DFT results

According to r2SCAN+rVV10, C14H12O3 (P-1) has an energy separation ΔE to the next valence band of 0.14 eV. At the PET-OMat-S (machine-learned potential) level, Al4NP2Sb (P3m1) (lattice parameters set to Ga4NP2Sb values) shows a softest optical mode frequency at q = 0 (negative if unstable) of 51.48 cm⁻¹. According to r2SCAN meta-GGA, Ho2CrO6 (C2/c) has an electron mass parallel to the b-axis of 3.5 m_e, an effective mass of electrons at an angle of 17° to the crystallographic c axis of 4.7 m_e and a conduction-band effective mass 17° off the bc-plane normal of 25 m_e. At the DFT (PBEsol) level, wolframite-type MgWO4 (+2% (001) biaxial strain, out-of-plane dimension fixed) shows a softest optical mode frequency at q = 0 (negative if unstable) of 87.54 cm⁻¹. At the r2SCAN with HSE06 band edges level, an Al-on-Be substitution (AlBe) in potassium sodium beryllium oxide K2Na4Be2O5 (P42/mnm) (defect formation energy minimized over growth conditions) shows a charge-state +1 formation energy (E_F at the VB maximum) of -0.90 eV, a charge-state 0 formation energy (E_F at the VB maximum) of 2.12 eV and a charge-state -1 formation energy (E_F at the VB maximum) of 6.39 eV. At the r2SCAN+DMFT at 600 K with a fixed double counting, paramagnetic level, B2 RuAl shows a DMFT-calculated electronic gap of the paramagnet of 0.0 eV, a m*/m_band (DMFT) of 1.20, a DMFT local moment μ_loc (instantaneous) of 1.361 μ_B and a long-time local moment from DMFT of 0.10 μ_B. Experiment gives it a band gap of 0 eV (metallic, no gap). According to r2SCAN+SOC, V2MnFe (Fm-3m) (remark: doubtful) has a magnetic moment of 0.25 μB per atom. At the r2SCAN+D3(BJ) level, an O-on-F substitution (O_F) (site 3 of 3) in VB2F8 (C2/m) (12.5% O doping) shows a net spin magnetisation per cell of 2 μ_B and a largest atomic spin magnetic moment of 1.581 μ_B. According to r2SCAN+U+rVV10, MoC4O4F6 (P-1) has an elastic tensor component C44 of 7.8 GPa, an elastic tensor component C55 of 11.0 GPa, an elastic tensor component C66 of 8.4 GPa, an elastic tensor component C14 of -1.2 GPa, an elastic tensor component C15 of 3.8 GPa and an elastic tensor component C16 of 0.6 GPa. At the r2SCAN+SOC level, the (0 1 0) facet of intermetallic HfNb11 (Cmmm) (13.9 Å thick film) (remark: doubtful: it includes the strain energy of another functional's geometry) shows a surface energy γ of 2.22 J m⁻². According to HSE06 hybrid DFT, CB electrons in Ho2O2S (P-3m1) has a maximum PF/τ at 300 K with a Seebeck coefficient of at least 100 μV/K in magnitude of 7.1 ×10¹⁰ W/(m K² s). According to r2SCAN+rVV10, the lithium magnesium selenide Li2MgSe2 (P42/nmc) has a shear modulus of elasticity of 22 GPa and an E-modulus of 56 GPa. According to HSE06 hybrid DFT, the potassium lead magnesium chloride K3PbMg2Cl9 (P-3m1) has a computed E_g^dir of 5.37 eV, a computed E_gap with SO coupling of 4.37 eV and a computed spin-orbit-corrected direct band-gap energy of 4.65 eV. At the r2SCAN meta-GGA level, the (0 1 0) facet of intermetallic Tm3Os (Pnma) (Tm termination above TmOs) shows a surface energy γ of 1.14 J m⁻². At the r2SCAN meta-GGA level, the strontium nickel niobium oxide Sr3NiNb2O9 (P-3m1) shows a compression modulus of 160 GPa. According to r2SCAN + spin-orbit coupling, positive charge carriers (holes) in MgZnTeSe (R3m) has a Seebeck coefficient at 600 K and a carrier concentration of 1e+18 cm⁻³ of 525 μV K⁻¹, a Seebeck coefficient at 600 K and a carrier concentration of 1e+19 cm⁻³ of 329 μV K⁻¹, a Seebeck coefficient at 600 K and a carrier concentration of 1e+20 cm⁻³ of 149 μV K⁻¹ and a Seebeck coefficient at 600 K and a carrier concentration of 1e+21 cm⁻³ of 51 μV K⁻¹. At the HSE06 hybrid DFT level, Al5PAs2Sb2 (Imm2) (remark: without LO-TO splitting) shows a maximum zone-center phonon frequency (no LO-TO splitting) of 414 cm⁻¹. At the SOGGA level, the lutetium cobalt fluoride LuCoF5 (C2/c) shows a magnetic moment of 0.43 μB per atom. According to r2SCAN meta-GGA, the 99Ru Mössbauer spectrum of hafnium iron ruthenium silicide HfFeRuSi (F-43m) has a Ru isomer shift relative to Ru metal of -0.32 mm/s and an e²qQ for Ru of 0.00 mm/s. At the r2SCAN+rVV10 level, Mo2TeSe3 (P-6m2) (at 600 K) shows a percentage ratio of third-order to harmonic forces under classical thermal sampling of 17, a percentage of the inverse lifetime of heat-carrying phonons due to four-phonon collisions of 4 and an off-diagonal contribution to lattice thermal conductivity in percent of 1. According to DFT (PBEsol), the barium gallium telluride BaGa2Te4 (P4/nbm) has a softest optical mode frequency at q = 0 (negative if unstable) of 27.61 cm⁻¹, a mean phonon thermal conductivity κ_ph at a temperature of 300 K of 1.415 W/(m·K), a lattice thermal conductivity perpendicular to the c axis at 300 K of 1.079 W/(m·K), a c-axis κ_lat at 300 K of 2.087 W/(m·K) and a directionally averaged lattice thermal conductivity at 300 K without isotope scattering of 1.431 W/(m·K). According to r2SCAN meta-GGA, the (0 1 0) facet of yttrium zirconium nitride Y3ZrN4 (Cmmm) has a surface energy γ of 1.25 J m⁻². According to r2SCAN meta-GGA, intermetallic Mg3Zn2Al (Fd-3m) has an elastic tensor component C11 of 111 GPa, an elastic tensor component C12 of 35.1 GPa and an elastic tensor component C44 of 33.8 GPa. At the r2SCAN+rVV10 level, Cs6OCl4 (R-3c) shows an electron effective mass in the ab plane of 0.43 m_e and an electron effective mass along c of 0.44 m_e. At the r2SCAN meta-GGA level, Sr2PdIn3 (Cm) shows an unscreened Drude plasma energy of 3.25 eV, a lowest of the three principal unscreened plasma energies of 2.23 eV, a first (lowest) plasmon energy of 10.88 eV, a −ε_1/ε_2 at 633 nm of 0.19, a solar absorptance of an opaque sample of 41 % and a fraction of daylight transmitted by a 10-nm-thick film of 26 %. According to r2SCAN+rVV10 with HSE06 band edges, a Eu-on-W substitution (EuW) in tungsten molybdenum selenide WMoSe4 (Cmm2) has an acceptor ionization energy (0/1-) of 0.35 eV, a (0/1-) CTL below the CBM of 1.14 eV, a (1-/2-) CTL above the VBM of 0.72 eV, a (1-/2-) CTL below the CBM of 0.78 eV, a (2-/3-) CTL above the VBM of 1.36 eV and a (2-/3-) CTL below the CBM of 0.14 eV. At the r2SCAN meta-GGA level, intermetallic ScZnAl2 (P4/mmm) shows a mass per unit volume of 4.07 g/cm^3, a formation energy ΔE_cp relative to the most competing phases of 3 meV atom⁻¹, a cohesive energy (E_coh) of 3.62 eV per atom and a DOS at the Fermi level of 0.29 per eV per atom. At the MACE-MPA-0 (machine-learned potential) level, intermetallic Co3Pt6NiPd2 (P-1) shows a ΔE_f of -0.03 eV per atom. At the r2SCAN meta-GGA level, intermetallic ZrNi8 (I4/mmm) shows an elastic tensor component C11 of 332 GPa, an elastic tensor component C12 of 104 GPa, an elastic tensor component C13 of 160 GPa, an elastic tensor component C33 of 281 GPa, an elastic tensor component C44 of 116 GPa and an elastic tensor component C66 of 52.5 GPa. At the r2SCAN+D3(BJ) level, the strontium vanadium oxide SrV2O6 (C2/m) ((010) in-plane biaxial strain of +2.4%) shows a computed minimum direct band gap of 3.074 eV. According to r2SCAN meta-GGA, Zn5TeSe4 (I-4m2) has a computed E_g^dir of 1.58 eV. According to r2SCAN + spin-orbit coupling, CB electrons in BaGa2As2O7 (R32) has a Seebeck coefficient at 900 K and a carrier concentration of 1e+18 cm⁻³ of -754 μV K⁻¹, a Seebeck coefficient at 900 K and a carrier concentration of 1e+19 cm⁻³ of -555 μV K⁻¹, a Seebeck coefficient at 900 K and a carrier concentration of 1e+20 cm⁻³ of -357 μV K⁻¹ and a Seebeck coefficient at 900 K and a carrier concentration of 1e+21 cm⁻³ of -155 μV K⁻¹.